First-principles data

When Na2Si3O7·H2O (P21/c) is calculated with DFT (r2SCAN), the ΔH_f is -2.5 eV/atom.
When MnH10As4O16 (P-1, no. 2) is calculated with r2SCAN+U+rVV10, the ΔH_f is -1.3 eV/atom.
When MoReS4 (molybdenum rhenium sulfide) (P-6m2, no. 187) is calculated with mBEEF (remark: doubtful: it includes the strain energy of another functional's geometry), the ΔH_f is -0.5 eV/atom.
As measured, GaBr3 (phase not stated) has a formation enthalpy of -92.4 kcal/mol (298 K). When GaBr3 (gallium bromide) (P21/c, no. 14) is calculated with optB88-vdW, the ΔH_f is -0.8 eV/atom.
We ran DFT (r2SCAN) on BaPdInSi2 (barium palladium indium silicide) (I4mm, no. 107) and found that its ΔH_f is -0.5 eV/atom.
We ran DFT (r2SCAN) on a configurationally random alloy of BaSn0.238Zr0.762O3 (Pm-3m, no. 221) and found that its ΔH_f is -3.3 eV/atom.
When half-Heusler TaIrSn is calculated with r2SCAN+rVV10, the ΔH_f is -0.6 eV/atom.
We ran BEEF-vdW on TlHfS2Cl (P21/m, no. 11) and found that its ΔH_f is -1.4 eV/atom.
We ran mBEEF on Ag2CdGeS2Se2 (Fmm2, no. 42) (remark: doubtful: it includes the strain energy of another functional's geometry) and found that its ΔH_f is -0.4 eV/atom.
We ran DFT (r2SCAN) on Ac2AgAu3 (Pmm2) and found that its ΔH_f is -0.8 eV/atom.
We ran DFT (r2SCAN) on Sc2HfZr4Ti intermetallic (P4/mmm, no. 123) and found that its ΔH_f is 0.1 eV/atom.
When Na2MgUSe4 (sodium magnesium uranium selenide) (P2/m, no. 10) is calculated with r2SCAN+rVV10, the ΔH_f is -1.5 eV/atom.
When ThBC (P4122, no. 91) is calculated with DFT (r2SCAN), the ΔH_f is -0.6 eV/atom.
In experiments on LaSe (Fm-3m), the formation enthalpy is -398.5 kJ/mol (298.15 K, derived from measured atomisation enthalpy, Knudsen effusion mass spectrometry). We ran RPBE on rocksalt LaSe (Fm-3m, no. 225) and found that its ΔH_f is -1.9 eV/atom.
When MoAg4 intermetallic (I4/mmm, no. 139) is calculated with PBEsol+D3(BJ)-ATM, the ΔH_f is 0.2 eV/atom.
When PdScTe2Br (C2/m) (no spin) is calculated with r2SCAN+rVV10, the ΔH_f is -1.0 eV/atom.
When YAu2Zn intermetallic (Pnma, no. 62) is calculated with DFT (r2SCAN), the ΔH_f is -0.7 eV/atom.
We ran r2SCAN+rVV10 on BiScTe3 (bismuth scandium telluride) (R3m, no. 160) and found that its ΔH_f is -0.8 eV/atom.
We ran hybrid DFT (HSE06) on SrLa2Zn3 intermetallic (P4/mmm, no. 123) and found that its ΔH_f is -0.3 eV/atom.
When SrLa2O4 (strontium lanthanum oxide) (Fd-3m, no. 227) is calculated with DFT (r2SCAN), the ΔH_f is -3.4 eV/atom.
When Cd3BiI3 (cadmium bismuth iodide) (Pm, no. 6) is calculated with DFT (LDA), the ΔH_f is -0.5 eV/atom.
Experimentally, ScAu2 (I4/mmm) has a formation enthalpy of -250.2 kJ/mol (high-temperature direct synthesis calorimetry). We ran r2SCANh on ScAu2 intermetallic (I4/mmm, no. 139) and found that its ΔH_f is -0.9 eV/atom.
When PtSnS (platinum tin sulfide) (Pca21, no. 29) is calculated with DFT (r2SCAN), the ΔH_f is -0.7 eV/atom.
When Mg2Au8Ga intermetallic (Immm, no. 71) is calculated with DFT (r2SCAN), the ΔH_f is -0.3 eV/atom.